When a neutral Si antisite on the Rh site (Si_Rh) in RhLa2Si3 (P6/mmm, hexagonal) (24-atom cell, from the pure elements) is calculated with r2SCAN+SOC, the E_form is 1.6 eV.
We ran r2SCAN with HSE06 band edges on an Ag vacancy (V_Ag) in AgSO3F (P21, monoclinic) (site 2a at 0.21 0 0.19) (remark: further charges may be stable; Its formation energy is below zero at every Fermi level, so either the crystal takes up this defect in bulk, or a competing phase that would limit it isn't listed) and found that its (0/-1) defect level above the top of the valence band is 1.74 eV and its (0/-1) defect level below the bottom of the conduction band is 2.66 eV.
We ran AM05 on Nb2Zr (Fmmm, orthorhombic) and found that its density of states within about 0.4 eV of the Fermi energy is 1.381 states/eV per atom.
When cubic perovskite EuCsF3 is calculated with r²SCAN, the total magnetic moment per atom is 1.4 μB/atom.
We ran r2SCAN+rVV10 on SnSbSe3 (P21/m, monoclinic) and found that its cell volume per atom is 27 Å3/atom.
We ran r2SCAN+D3(BJ)-ATM on Na6AsPS8 (Pm, monoclinic) (remark: doubtful) and found that its hole effective mass (harmonic mean over directions) is 4.836 m_0.
We ran r²SCAN on Sr3Au2Zn4 (C2/m) and found that its interband part of Im ε(ω) at a photon energy of 3 eV is 3.8 and its interband part of Im ε(ω) at a photon energy of 5 eV is 3.9.
When AuV (Cmmm, orthorhombic) is calculated with PET-OMAD-S (machine-learned potential) (remark: without LO-TO splitting), the highest Γ-point phonon frequency is 289 cm^-1.
When NiMgO2 (R-3m, rhombohedral) is calculated with r2SCAN+U shifted to the HSE06 gap, the E_onset (direct absorption, α = 1/μm) is 5.32 eV, the calculated onset energy in excess of the band gap Eg is 0.18 eV, the E_onset (direct absorption, α = 10/μm) is 5.45 eV, the direct optical absorption coefficient α at λ = 589 nm is 0.00 per μm and the ideal solar cell efficiency η (thickness L = 0.5 μm, direct absorption) is 0.0 %.
When SnSb (Pmma, orthorhombic) (3 + 3 superlattice) is calculated with HSE06, the cell volume per atom is 28 Å3/atom. Experimentally, SnSb (Fm-3m) has a volume of 28.79 Å³/atom (diffraction).
We ran CHGNet 0.3.0 (machine-learned potential) on ZnCuNiY (R3m, rhombohedral) and found that its cell volume per atom is 17 Å3/atom.
We ran r2SCAN+SOC on RbLuMnS3 (Cmcm) and found that its magnetocrystalline anisotropy constant is 0.046 MJ/m³ and its MAE is 0.042 meV per magnetic atom.